First-principles data

NaKS (Pnma, #62); hybrid DFT (HSE06); calculated band gap 3.6 eV
C14H20O2 (P21/c); hybrid DFT (HSE06); calculated least direct gap 3.06 eV; calculated band gap with spin-orbit coupling 2.97 eV
ZnTiF6 (C2/m); HSE06+BSE; binding energy of the lowest direct exciton 2.641 eV; energy of the lowest bright exciton 4.628 eV; refractive index at 589 nm with excitons 1.659
film of Fm-3m BaF<sub>2</sub>(111) on 1L-WSe<sub>2</sub>; r²SCAN+rVV10 (remark: this method missed its lab check); static permittivity of the film along the normal 7.40
Na<sub>3</sub>ReO<sub>6</sub>H<sub>2</sub> (P2<sub>1</sub>/m, #11); r²SCAN shifted to the HSE06 gap; onset of direct absorption at 1 per μm 4.34 eV; calculated onset above band gap 0.04 eV; onset of direct absorption at 10 per μm 4.48 eV; direct absorption at 589 nm 0.00 per μm; efficiency of an ideal solar cell 0.5 μm thick by direct absorption 0.0 %
C<sub>3</sub>H<sub>12</sub>GaN (R3m, #160), pressurized to 6 GPa; HSE06+D3; lattice constant a 8.344 Å; lattice constant c 5.999 Å; density 1.816 g/cm³; mean distance to the nearest neighbour 1.215 Å; shortest distance from H to its first shell of neighbours 1.087 Å; longest distance from H to its first shell of neighbours 1.538 Å [measured: C3H12GaN (R3m) at ambient pressure: a = 9.297, c = 6.665 Å (150 K, diffraction)]
Cc Cu<sub>2</sub>GeS<sub>3</sub>(010) with a F-43m BN(110) overlayer; r²SCAN+rVV10 with HSE06 band edges; valence offset (film less substrate) -2.23 eV; conduction offset (film less substrate) 2.33 eV
InGa2P2Sb (Cm); DFT-LDA (remark: doubtful: it includes the strain energy of another functional's geometry); formation energy -0.2 eV per atom
TaLa<sub>2</sub>KO<sub>6</sub> (C2/m, #12), absolute temperature 300 K; DFT (r2SCAN); lattice thermal conductivity 3.8 W/(m K); isotopically pure lattice thermal conductivity 3.8 W/(m K); lattice thermal conductivity in 100 nm grains 2.7 W/(m K); lattice thermal diffusivity 1.8 mm²/s; isochoric heat capacity 2.14 MJ/(m³ K); heat capacity weighted anharmonic linewidth percent of frequency 2.4
La4O4(O2)3 (C2/m); DFT (r2SCAN); shear modulus 34 GPa; Young's modulus 86 GPa
Ba2Au2GaSn (P21/c), 2 + 2 superlattice; DFT (r2SCAN); formation energy -0.7 eV per atom
InY<sub>4</sub>N<sub>3</sub> (P6<sub>3</sub>/mmc, #194); DFT (r2SCAN); states at the Fermi level per eV per atom of its element (Y 4d) 0.33; states at the Fermi level per eV per atom of its element (In 5s) 0.044; states at the Fermi level per eV per atom of its element (In 5p) 0.32; states at the Fermi level per eV per atom of its element (N 2p) 0.025
AgY<sub>2</sub>Sb<sub>4</sub> (P-4m2, #115); r²SCAN+rVV10; plasma frequency 5.25 eV; rms Fermi velocity 8.50 ×10⁵ m/s; resistivity times mean free path 16.9 ×10⁻¹⁶ Ω m²; lowest plasma frequency 2.81 eV; highest plasma frequency 6.11 eV; resistivity times mean free path along best axis 13.1 ×10⁻¹⁶ Ω m²
Pu<sub>2</sub>MgO<sub>8</sub> (C2/m, #12); DFT (r2SCAN); electron mass (at 12° from a) 2.7 m_e; electron mass (along b) 2.7 m_e; electron mass (at 12° from the normal to the ab plane) 3.8 m_e
Hf3VRu4 (P4/mmm); DFT (r2SCAN); shear modulus 103 GPa; Young's modulus 267 GPa; Poisson ratio 0.29; density 12.8 g/cm³; hydrostatic bulk modulus 215 GPa; universal anisotropy index 0.26
Ga<sub>7</sub>Cu (Fm-3m, #225); HSE12; volume 17 Å³ per atom
delafossite InCuO<sub>2</sub> (R-3m, #166), -0.5% uniaxial deformation along [0001]; DFT (PBEsol); lowest optical phonon at the zone centre (negative if imaginary) 125.0 cm⁻¹; mean lattice thermal conductivity at 300 K 27.55 W/(m K); lattice thermal conductivity across the c axis at 300 K 24.12 W/(m K); lattice thermal conductivity along the c axis at 300 K 34.43 W/(m K); mean lattice thermal conductivity at 300 K with a single isotope of each element 28.14 W/(m K)
Sn<sub>3</sub>GaPd<sub>4</sub>Y<sub>2</sub> (P-4m2, #115), neutral Y vacancy, 30 atoms per supercell; DFT (PBEsol); density of states within about 0.4 eV of the Fermi level 0.522 states/eV per atom
Rb3Ag2MnCl9 (P-3m1); r²SCAN+U+rVV10; net magnetic moment 0.0 μB per atom
Hf<sub>5</sub>Te (C2/m, #12); MACE-MPA-0 (machine-learned potential) (remark: doubtful: it relaxed to a cell whose proportions differ from the given one's by over 8%); lowest optical phonon at the zone centre (negative if imaginary) 22.04 cm⁻¹
Zn<sub>3</sub>AuSc<sub>2</sub> (Fmmm, #69); DFT (r2SCAN); mean Bader basin volume (Sc) 11.6 Å³; mean Bader basin volume (Au) 26.7 Å³; mean Bader basin volume (Zn) 18.3 Å³
ZnPtF6 (R-3); DFT (r2SCAN) (remark: without LO-TO splitting); highest zone-center phonon frequency 618 cm⁻¹
CuIrCaGe<sub>2</sub> (I-4m2, #119); DFT (r2SCAN); absorption of a small sphere in water (400 to 700 nm) 24 μm²/μm³; absorption of a small sphere in water (700 to 1350 nm) 6.5 μm²/μm³
Al<sub>14</sub>Sr<sub>13</sub> (C2/m, #12); DFT (r2SCAN); formation energy -0.2 eV per atom